Computed values

We ran HSE06 on the complex formed by the Mg vacancy and the Mg vacancy in rock-salt MgO and found that its metastable charge-state transition level (-2/-1) referenced to the VBM is 0.93 eV and its metastable charge-state transition level (-2/-1) under the CBM is 5.61 eV.
We ran r²SCAN with HSE06 band edges on Li at the Sr position in SrSc2S4 (Pnma) (remark: further charges may be stable) and found that its unpaired-electron count n_unp at a net charge of 0 is 1 and its unpaired-electron count n_unp at a net charge of -1 is 0.00.
When BaMgS2 (Pnma) is calculated with r²SCAN+SOC, the theoretical minimum direct energy gap is 2.827 eV.
When Sr2Pd3ZnSn4 (P-4m2) is calculated with r²SCAN, the mean atomic volume is 23.4 Å³ per atom.
When Ti2FeNiBi2 (I-42d) is calculated with r²SCAN, the net spin moment is 0.00 Bohr magnetons per atom.
We ran r²SCAN with HSE06 band edges on Co at the In position in ZnInGaO4 (R3m) and found that its zero-phonon line (ZPL) for electron capture at q = +1 is 1.85 eV, its E_rel (e⁻ capture at q = +1) is 0.59 eV, its ⟨ħω⟩ (e⁻ capture, initial q = +1) is 62 meV, its Huang–Rhys factor (lower bound) for electron capture in the +1 charge state is 9.6, its classical electron capture barrier ΔE_b (initial charge +1) is 0.68 eV and its peak photon energy emitted if electron capture by the +1 charge state is radiative is 1.26 eV.
We ran r²SCAN on CrMnFe6 (R-3m) and found that its ρ_calc is 7.58 g/cc.
When K2NiF4-type Ba2SnO4 (+0.5% uniaxial strain parallel to [001]) is calculated with PBEsol, the mean atomic volume is 16.4 Å³ per atom. In the lab, unstrained Ba2SnO4 (I4/mmm) shows a volume of 16.17 Å³/atom (diffraction).
We ran r²SCAN + spin-orbit coupling on p-type carriers in InBF4 (Pmn2_1) and found that its thermopower at 300 K for a doping level of 1e+18 cm⁻³ is 746 μV/K, its thermopower at 300 K for a doping level of 1e+19 cm⁻³ is 548 μV/K, its thermopower at 300 K for a doping level of 1e+20 cm⁻³ is 350 μV/K and its thermopower at 300 K for a doping level of 1e+21 cm⁻³ is 159 μV/K.
When LaCr(PO4)2 (P-3) is calculated with r²SCAN+U, the nearest-neighbour P–O distance is 1.53 Å, the nearest-neighbour Cr–O distance is 1.96 Å and the nearest-neighbour La–O distance is 2.66 Å.
We ran vdW-DF2 on Ti2FeIr2PdZnGa (I2_12_12_1) (-2.4% uniaxial strain parallel to [100]) and found that its net spin moment is 0.04 Bohr magnetons per atom.
When triclinic Cu4O(AsO4)2 is calculated with r²SCAN, the energy separation to the next valence band of the same spin is 0.00 eV.